Computed values

monoclinic thallium barium uranium telluride Tl3Ba2UTe6 (space group C2/m) by r2SCAN+rVV10 shifted to the HSE06 gap -> refractive index in the long-wavelength limit 3.07, optical dielectric constant 9.45, refractive index n (λ = 589 nm) 3.05, static electronic birefringence 0.163, birefringence at a wavelength of 589 nm 0.189, threshold energy for direct absorption of 1 per micrometer 1.09 eV
Nd3MoO7 (space group P212121) by r2SCAN+U -> average volume per atom 14.3 Å³/atom
corundum-type Mg4Ta2O9 by optB88-vdW -> lattice constant a 5.184 angstrom, c 14.110 angstrom [experimental value: a = 5.161, c = 14.043 Å]
Nb2Mn3Ir (space group P63/mmc), (10-10) surface by r2SCAN -> surface energy per unit area 2.18 J/m2
ferroelectric orthorhombic HfO2, F substitutional on O by HSE06 -> metastable (+/0) CTL above the VBM 5.64 eV, metastable (+/0) CTL below the CBM 0.44 eV, metastable (0/-) CTL above the VBM 5.39 eV, metastable (0/-) CTL below the CBM 0.70 eV
monoclinic niobium vanadium selenide Nb2VSe4 (010) surface (space group C2/m), thickness t = 3.4 Å by PBEsol (remark: not the ground state) -> work function 4.54 eV
orthorhombic Ti5C4N (space group Immm), (010) plane strained biaxially by +2.25% by PBEsol -> DOS within ~0.2 eV of E_F 0.212 states/eV per atom, strain energy E_s 18.37 meV per atom, average in-plane stress (tensile positive) 12.83 GPa
hexagonal lithium praseodymium germanide LiPrGe (space group P-62m), p-type carriers by HSE06 -> maximum power factor divided by relaxation time at 300 K 17 ×10¹⁰ W/(m K² s), maximum power factor divided by relaxation time at 600 K 39 ×10¹⁰ W/(m K² s), maximum power factor divided by relaxation time at 900 K 56 ×10¹⁰ W/(m K² s)